DFT results

At the GGA-PBEsol level, La$_{2}$Ni$_{4}$CoSi$_{3}$ (space group P$\bar{4}$m2, no. 115) ([100], [001] shear strain component = +5.4%) shows a magnetic moment per atom of 0.2 μB per atom.
At the r2SCAN meta-GGA level, TaMnRh6 (space group P4/mmm) shows a magnetic moment per atom of 0.0 μB per atom.
According to r2SCAN+rVV10, Ga2Sn2O3 (space group C2/m) has a magnetic moment per atom of 0.0 μB per atom.
At the WC level, Mn$_{2}$CoSn (space group F$\bar{4}$3m, no. 216) (uniaxially strained by +1.2% along [111]) shows a magnetic moment per atom of 1.9 μB per atom. In experiments on unstrained Mn2CoSn (F-43m), the saturation moment per atom is 0.745 μB (polycrystal, 5 K, SQUID).